With PET-OMat-S (machine-learned potential), we obtain for monoclinic Cu2TiSTe2 [C2/m, No. 12] a lowest optical phonon at the zone centre (negative if imaginary) of 44.22 cm⁻¹, a mean lattice thermal conductivity at 300 K of 2.172 W/(m K) and a mean lattice thermal conductivity at 300 K with a single isotope of each element of 2.183 W/(m K).

With HSE06, we obtain for monoclinic ScNbO4 [C2/m, No. 12] (+0.8% biaxial strain in the (001) plane) a lowest optical phonon at the zone centre (negative if imaginary) of 69.13 cm⁻¹.

Calculations on rutile GeO2 [P42/mnm] (-2.25% biaxial strain in the (110) plane, other dimensions held) with PBEsol yield a lowest optical phonon at the zone centre (negative if imaginary) of 117.1 cm⁻¹, a mean electronic relative permittivity of 4.223 and a long-wavelength refractive index (mean over directions) of 2.055. Measurements on unstrained GeO2 (P42/mnm) find an electronic permittivity of 4.1 (in the basal plane). Measurements on unstrained GeO2 (tetragonal, rutile, P42/mnm) find a refractive index of 2.05.

Calculations on WC-type MoN [P-6m2] (+1.2% shear strain between [11-20] and [0001]) with LDA yield a lowest optical phonon at the zone centre (negative if imaginary) of 508.6 cm⁻¹.

With PBEsol, we obtain for tetragonal Cs2TeCl4I2 [I4/mmm, No. 139] (at 4.5 GPa) a lowest optical phonon at the zone centre (negative if imaginary) of 33.14 cm⁻¹, a mean electronic relative permittivity of 6.449 and a long-wavelength refractive index (mean over directions) of 2.539.

Calculations on cubic PaRu2In [Fm-3m, No. 225] with PET-MAD-S 1.6 (machine-learned potential) yield a lowest optical phonon at the zone centre (negative if imaginary) of 109.3 cm⁻¹.

With PBEsol, we obtain for BiAlF6 [R-3] (on the lattice of BiGaF6) a lowest optical phonon at the zone centre (negative if imaginary) of 87.44 cm⁻¹, a mean electronic relative permittivity of 2.392, a long-wavelength refractive index (mean over directions) of 1.547 and a birefringence (extraordinary less ordinary index) of 0.018.

With PET-OMAD-S (machine-learned potential), we obtain for Mg4IrRhSn2 [P-6m2] a lowest optical phonon at the zone centre (negative if imaginary) of 64.06 cm⁻¹.

With PET-MAD-S 1.6 (machine-learned potential), we obtain for HgZn2S2Te [Imm2] a lowest optical phonon at the zone centre (negative if imaginary) of 27.66 cm⁻¹, a mean lattice thermal conductivity at 300 K of 1.407 W/(m K) and a mean lattice thermal conductivity at 300 K with a single isotope of each element of 1.425 W/(m K).

With MACE-MPA-0 (machine-learned potential), we obtain for monoclinic KRbPdO2 [C2/m, No. 12] a lowest optical phonon at the zone centre (negative if imaginary) of 48.20 cm⁻¹.

Calculations on tetragonal NbAsP [P4/nmm, No. 129] with PBEsol yield a lowest optical phonon at the zone centre (negative if imaginary) of 119.4 cm⁻¹, a resistivity from phonons at 300 K (in the basal plane) of 31.47 μΩ cm, a resistivity from phonons at 300 K (along c) of 55.38 μΩ cm, an electron-phonon coupling constant λ of 0.713 and an electrons' mean free path at 300 K of 3.673 nm.